DFT results

Crystal & Symmetry & Case & Theory & Remark & Result & lab value \\
\hline
monoclinic AlNbO4 & C2/m & - & r2SCAN & - & lowest Γ-point phonon frequency excluding acoustic modes (imaginary reported as negative) 125.5 1/cm; mean coefficient of linear thermal expansion at T = 300 K 3.127 ×10⁻⁶ K⁻¹; overall Grueneisen parameter (T = 300 K) 0.742; C$_p$(300 K) 104.40 J/(mol K); entropy at 298.15 K 87.78 J/(mol K) & heat capacity = 98.88 J/(mol K) (polycrystal, 273 K, DSC) \\
RuCuO$_4$ & - & (010) surface slab, film thickness ca. 9 Å, Miller indices {100} referred to the underlying tetragonal lattice & PBEsol+DMFT & - & Sommerfeld coefficient 12.924 mJ/(mol K²) & - \\
CuHfZrS$_4$ & Imma & - & r2SCAN & - & formation energy relative to the convex hull 15 meV per atom; cohesion energy 5.50 eV/atom; density of states at the Fermi level 0.38 per eV per atom; unrenormalized Sommerfeld coefficient γ$_0$ 6.23 mJ/(mol K²); calculated density 5.51 g cm⁻³; energy of formation including the spin-orbit interaction -1.529 eV/atom & - \\
Li3Cr2US6 & C2/m & - & r2SCAN & - & formation energy relative to the convex hull 31 meV per atom; cohesion energy 4.34 eV/atom; density of states at the Fermi level 0.07 per eV per atom; unrenormalized Sommerfeld coefficient γ$_0$ 1.9 mJ/(mol K²); calculated density 4.35 g cm⁻³; energy of formation including the spin-orbit interaction -1.427 eV/atom & - \\
CoRhAs & Pnma & - & r2SCAN & - & formation energy relative to the convex hull 115 meV per atom; cohesion energy 4.60 eV/atom; density of states at the Fermi level 0.52 per eV per atom; unrenormalized Sommerfeld coefficient γ$_0$ 3.66 mJ/(mol K²); calculated density 10.13 g cm⁻³ & - \\
TmPS & Pnma & - & r2SCAN & - & constant-volume heat capacity at 50 K 16.2 J/(mol K); constant-volume heat capacity at 100 K 38.1 J/(mol K); constant-volume heat capacity at 200 K 60.3 J/(mol K); constant-volume heat capacity at 298 K 67.5 J/(mol K); constant-volume heat capacity at 600 K 72.9 J/(mol K); constant-volume heat capacity at 1000 K 74.1 J/(mol K) & - \\
La$_3$C$_3$Cl$_2$ & P2$_1$/c & - & r2SCAN & - & formation energy relative to the convex hull 0.0 meV per atom; cohesion energy 5.95 eV/atom; density of states at the Fermi level 0.32 per eV per atom; unrenormalized Sommerfeld coefficient γ$_0$ 6.00 mJ/(mol K²); calculated density 5.10 g cm⁻³ & - \\
TiNiPd$_2$ & P4/mmm & - & r2SCAN & - & formation energy relative to the convex hull 51 meV per atom; cohesion energy 4.93 eV/atom; density of states at the Fermi level 0.26 per eV per atom; unrenormalized Sommerfeld coefficient γ$_0$ 2.40 mJ/(mol K²); calculated density 9.69 g cm⁻³ & - \\
YCo4Ga & F-43m & -3% uniaxial strain along [001] & PBEsol+DMFT & - & Sommerfeld coefficient 85.02 mJ/(mol K²) & - \\
HfBe & Cmcm & - & r2SCAN & - & formation energy relative to the convex hull 45 meV per atom; cohesion energy 5.19 eV/atom; density of states at the Fermi level 0.84 per eV per atom; unrenormalized Sommerfeld coefficient γ$_0$ 3.98 mJ/(mol K²); calculated density 10.04 g cm⁻³; energy of formation including the spin-orbit interaction -0.110 eV/atom & - \\
MgMn$_{10}$N$_8$ & C2/m & - & r2SCAN & - & formation energy relative to the convex hull 66 meV per atom; cohesion energy 4.38 eV/atom; density of states at the Fermi level 0.35 per eV per atom; unrenormalized Sommerfeld coefficient γ$_0$ 15.6 mJ/(mol K²); calculated density 5.81 g cm⁻³ & - \\
a-InGaZnO$_x$ (In:Ga:Zn = 39:35:26) & - & - & r²SCAN+rVV10 & a learned potential made the glass & phonon contribution to the entropy at 300 K 2.60 k_B per atom; zero-point energy 63.2 meV per atom & - \\
CeSm2ErN4 & P2/m & - & r2SCAN & - & formation energy relative to the convex hull 21 meV per atom; density of states at the Fermi level 0.50 per eV per atom; unrenormalized Sommerfeld coefficient γ$_0$ 9.36 mJ/(mol K²); calculated density 8.86 g cm⁻³; total magnetisation with the Sm and Er 4f moments omitted 0.00 μB per formula unit & - \\
Ca$_2$Au$_4$AlSi$_3$ & P-4m2 & - & r2SCAN & - & formation energy relative to the convex hull 11 meV per atom; cohesion energy 4.10 eV/atom; density of states at the Fermi level 0.34 per eV per atom; unrenormalized Sommerfeld coefficient γ$_0$ 8.1 mJ/(mol K²); calculated density 8.54 g cm⁻³; energy of formation including the spin-orbit interaction -0.590 eV/atom & - \\
Rb5O & P4/mbm & - & r²SCAN+rVV10, harmonic, at constant volume & - & C$_v$ (r2SCAN, harmonic, T = 298 K) 147.0 J/(mol K) & - \\
Am$_2$I$_5$ & P2$_1$/m & - & r²SCAN+rVV10 & - & formation energy relative to the convex hull 0.0 meV per atom; cohesion energy 3.31 eV/atom; density of states at the Fermi level 1.02 per eV per atom; unrenormalized Sommerfeld coefficient γ$_0$ 16.73 mJ/(mol K²); calculated density 6.68 g cm⁻³; energy of formation including the spin-orbit interaction -1.498 eV/atom & - \\
PtPd & P-6m2 & - & PBEsol & - & entropy at 298.15 K 79.90 J/(mol K) & - \\
LT-TiPtGe & - & - & r2SCAN & - & constant-volume heat capacity at 50 K 16.5 J/(mol K); constant-volume heat capacity at 100 K 42.3 J/(mol K); constant-volume heat capacity at 200 K 63.3 J/(mol K); constant-volume heat capacity at 298 K 69.3 J/(mol K); constant-volume heat capacity at 600 K 73.5 J/(mol K); constant-volume heat capacity at 1000 K 74.4 J/(mol K) & - \\
Mg$_2$B$_{24}$C & P-4n2 & - & r2SCAN & - & 300 K volume 7.63 Å³/atom; ρ(300 K) 2.58 g cm⁻³; static-lattice bulk modulus 215 GPa; volumetric elastic modulus at 0 K 207 GPa; volumetric elastic modulus at 300 K 206 GPa; Cp at 300 K 313 J/(mol K) & - \\
Zr$_5$NiSb$_3$ & P6$_3$/mcm & - & ab initio molecular dynamics (r²SCAN, at a learned potential's melting point) & - & enthalpy of fusion from ab initio molecular dynamics 313.2 kJ/mol; volume change on melting 9.5 %; solid-phase volume V$_s$ at the calculated T$_m$ (AIMD) 22.35 Å³/atom; melt density from ab initio molecular dynamics at the calculated melting temperature 6.63 g cm⁻³; mean self-diffusion coefficient D of the liquid at the calculated melting temperature from ab initio molecular dynamics 1.6 10⁻⁵ cm²/s; DFT-MD melt DOS(E$_F$) at the computed melting point 0.89 per eV and atom & - \\
Ti$_3$Pd$_{13}$ & P-6m2 & - & PBEsol+DMFT & - & Sommerfeld coefficient 21.82 mJ/(mol K²) & - \\
Ca$_8$N$_4$S & F-43m & - & r2SCAN & - & phonon contribution to the entropy (T = 50 K) 21 J/(mol K); phonon contribution to the entropy (T = 100 K) 84 J/(mol K); phonon contribution to the entropy (T = 200 K) 222 J/(mol K); phonon contribution to the entropy (T = 298 K) 329 J/(mol K); phonon contribution to the entropy (T = 600 K) 540 J/(mol K); phonon contribution to the entropy (T = 1000 K) 702 J/(mol K) & - \\
Ti$_3$NbPt$_2$ & P4/mmm & - & PBEsol+DMFT & - & Sommerfeld coefficient 20.052 mJ/(mol K²) & - \\
Zr$_4$IrPd$_3$ & Pm & - & r2SCAN & - & formation energy relative to the convex hull 0.0 meV per atom; cohesion energy 6.05 eV/atom; density of states at the Fermi level 0.70 per eV per atom; unrenormalized Sommerfeld coefficient γ$_0$ 13.20 mJ/(mol K²); calculated density 9.64 g cm⁻³; energy of formation including the spin-orbit interaction -0.775 eV/atom & - \\
PtSi$_2$ & Pnnm & - & PBEsol & - & lowest Γ-point phonon frequency excluding acoustic modes (imaginary reported as negative) 82.64 1/cm; mean coefficient of linear thermal expansion at T = 300 K 6.826 ×10⁻⁶ K⁻¹; overall Grueneisen parameter (T = 300 K) 1.402; C$_p$(300 K) 67.23 J/(mol K); entropy at 298.15 K 81.09 J/(mol K) & - \\
La$_4$CoNi & P2$_1$/m & - & r2SCAN & - & formation energy relative to the convex hull 59 meV per atom; cohesion energy 4.26 eV/atom; density of states at the Fermi level 0.83 per eV per atom; unrenormalized Sommerfeld coefficient γ$_0$ 11.70 mJ/(mol K²); calculated density 6.39 g cm⁻³ & - \\
FeNi$_5$Al$_2$ & Pbam & - & r2SCAN & - & formation energy relative to the convex hull 17 meV per atom; cohesion energy 4.78 eV/atom; density of states at the Fermi level 0.45 per eV per atom; unrenormalized Sommerfeld coefficient γ$_0$ 8.40 mJ/(mol K²); calculated density 7.46 g cm⁻³ & - \\
NbRhZn & P63/mmc & - & r2SCAN & - & formation energy relative to the convex hull 48 meV per atom; cohesion energy 4.86 eV/atom; density of states at the Fermi level 0.76 per eV per atom; unrenormalized Sommerfeld coefficient γ$_0$ 5.40 mJ/(mol K²); calculated density 9.73 g cm⁻³ & - \\
Sc$_5$MgAg$_4$ & P4/mmm & - & r2SCAN & - & formation energy relative to the convex hull 6 meV per atom; cohesion energy 3.55 eV/atom; density of states at the Fermi level 0.80 per eV per atom; unrenormalized Sommerfeld coefficient γ$_0$ 18.9 mJ/(mol K²); calculated density 5.49 g cm⁻³ & - \\
MgFeAlO4 & P4122 & - & r²SCAN+U & - & constant-volume heat capacity at 50 K 6.3 J/(mol K); constant-volume heat capacity at 100 K 31.5 J/(mol K); constant-volume heat capacity at 200 K 88.9 J/(mol K); constant-volume heat capacity at 298 K 123.2 J/(mol K); constant-volume heat capacity at 600 K 158.9 J/(mol K); constant-volume heat capacity at 1000 K 168.7 J/(mol K) & - \\
Sc$_5$Se$_2$ & C2/c & - & r2SCAN & - & formation energy relative to the convex hull 78 meV per atom; cohesion energy 4.57 eV/atom; density of states at the Fermi level 0.94 per eV per atom; unrenormalized Sommerfeld coefficient γ$_0$ 15.54 mJ/(mol K²); calculated density 4.12 g cm⁻³ & - \\
rocksalt KBr & Fm-3m & - & r2SCAN & - & mean coefficient of linear thermal expansion at T = 300 K 35.27 ×10⁻⁶ K⁻¹; overall Grueneisen parameter (T = 300 K) 1.507; C$_p$(300 K) 51.34 J/(mol K); entropy at 298.15 K 94.84 J/(mol K) & linear thermal expansion coefficient = 38.5 10⁻⁶/K (rocksalt), Grüneisen parameter = 1.46 (NaCl structure, thermodynamic), heat capacity = 52.3 J/(mol K) (298 K), standard entropy = 96.7 J/(mol K) (298.15 K) \\